First-principles data

Q: What does LDA give for orthorhombic In4GaAsSb4 (space group Imm2)?
A: The average volume per atom is 32 Å^3/atom.

Q: What does r²SCAN give for gamma-P3N5?
A: The average volume per atom is 9 Å^3/atom.
As measured, P3N5 (Imm2) has a volume of 9.25 Å³/atom (diffraction).

Task: estimate the rVV10 result for trigonal ordered GaSe0.5S0.5 (space group P3m1).
Answer: average volume per atom 24 Å^3/atom

Task: estimate the r²SCAN result for tetragonal SrRhPd2B (space group P4/mmm).
Answer: average volume per atom 16 Å^3/atom